Calculated properties

At the r2SCAN meta-GGA level, Nd3Sb5O12 (I-43m) shows an isochoric heat capacity (50 K) of 92 J/(mol K), an isochoric heat capacity (100 K) of 206 J/(mol K), an isochoric heat capacity (200 K) of 342 J/(mol K), an isochoric heat capacity (298 K) of 406 J/(mol K), an isochoric heat capacity (600 K) of 470 J/(mol K) and an isochoric heat capacity (1000 K) of 488 J/(mol K). At the r2SCAN meta-GGA level, La2RhCuAs2O2 (P-4m2) shows an energy above hull of 27 meV/atom, a cohesive energy of 5.60 eV/atom, a states at Fermi level of 0.39 per eV per atom, an unenhanced Sommerfeld coefficient of 7.44 mJ/(mol K²) and a density of 7.13 g/cm³. According to r2SCAN meta-GGA, bulk AuZn3 has a volume change on forming from the elements of -0.62 %, a heat of formation of -69.28 kJ/mol, an energy above competing phases of -23.16 kJ/mol, a Young's modulus of 88.100 GPa, a bulk modulus of 116.7 GPa and a shear modulus of 32.1 GPa. According to r2SCAN meta-GGA, Cu2ZrAl (P63/mmc) has an energy above hull of 4 meV/atom, a cohesive energy of 4.66 eV/atom, a states at Fermi level of 0.35 per eV per atom, an unenhanced Sommerfeld coefficient of 3.28 mJ/(mol K²) and a density of 6.67 g/cm³. According to r2SCAN meta-GGA, Zr2AuN (Cmcm) has an energy above hull of 0.0 meV/atom, a cohesive energy of 6.22 eV/atom, a states at Fermi level of 0.26 per eV per atom, an unenhanced Sommerfeld coefficient of 2.44 mJ/(mol K²), a density of 10.19 g/cm³ and a formation energy with spin-orbit coupling of -1.341 eV/atom. According to r2SCAN meta-GGA, Sr6AgGa (I4/mmm) has an energy above hull of 32 meV/atom, a cohesive energy of 2.23 eV/atom, a states at Fermi level of 0.53 per eV per atom, an unenhanced Sommerfeld coefficient of 10.08 mJ/(mol K²) and a density of 3.47 g/cm³. At the r²SCAN, harmonic, at constant volume level, Li2SiS3 (Cmc21) shows a harmonic heat capacity at 298 K by r2SCAN of 124.2 J/(mol K). According to PBEsol+DMFT, C15 NbCr2 (Fd-3m) (under uniaxial strain of +2% in the [110] direction) has an electronic heat capacity coefficient γ of 10.332 mJ/(mol K²). At the r2SCAN meta-GGA level, ScPt7Si2 (I4/mmm) shows an energy above hull of 2 meV/atom, a cohesive energy of 6.25 eV/atom, a states at Fermi level of 0.26 per eV per atom, an unenhanced Sommerfeld coefficient of 6.1 mJ/(mol K²), a density of 15.63 g/cm³ and a formation energy with spin-orbit coupling of -0.902 eV/atom. At the r2SCAN meta-GGA level, brizziite (sodium antimonate) (NaSbO3) shows a vibrational entropy (50 K) of 5.5 J/(mol K), a vibrational entropy (100 K) of 22.5 J/(mol K), a vibrational entropy (200 K) of 60.5 J/(mol K), a vibrational entropy (298 K) of 94.5 J/(mol K), a vibrational entropy (600 K) of 168.5 J/(mol K) and a vibrational entropy (1000 K) of 229.5 J/(mol K). At the PBEsol+DMFT level, SrNb2Pt2 (I4/mmm) shows an electronic heat capacity coefficient γ of 13.340 mJ/(mol K²). At the PBEsol+DMFT level, Co2Ni2CuRu2 (Pm) shows an electronic heat capacity coefficient γ of 57.820 mJ/(mol K²). At the PBEsol+DMFT level, a (110)-oriented surface of RuCoCu2 (P4/mmm) (7.1 Å slab) shows an electronic heat capacity coefficient γ of 54.48 mJ/(mol K²). At the PBEsol+DMFT level, palladium monotelluride (PdTe) (Fm-3m) shows an electronic heat capacity coefficient γ of 3.000 mJ/(mol K²). In the lab, PdTe (P63/mmc) shows a Sommerfeld coefficient of 6.3 mJ/(mol K²) (below 10 K, from the heat capacity, on a polycrystal). At the r2SCAN meta-GGA level, Heusler LuCu2In (Fm-3m) shows an energy above hull of 39 meV/atom, a cohesive energy of 3.98 eV/atom, a states at Fermi level of 0.33 per eV per atom, an unenhanced Sommerfeld coefficient of 3.08 mJ/(mol K²) and a density of 10.12 g/cm³. According to r2SCAN meta-GGA, Sr4CuTi3O12 (Im-3m) has an energy above hull of 56 meV/atom, a cohesive energy of 5.91 eV/atom, a states at Fermi level of 0.29 per eV per atom, an unenhanced Sommerfeld coefficient of 13.6 mJ/(mol K²) and a density of 5.29 g/cm³.